Calculated properties

Formula & Symmetry & Case & Method & Average volume per atom [Å^3/atom] & experimental value \\
\hline
Ba2CuOsO6 & I4/m & - & r2SCAN & 13.4 & - \\
SrAg5 & F-43m & at 1.5 GPa & HISS & 21.1 & SrAg5 (P6/mmm) at ambient pressure: volume 21.47 Å³/atom (diffraction) \\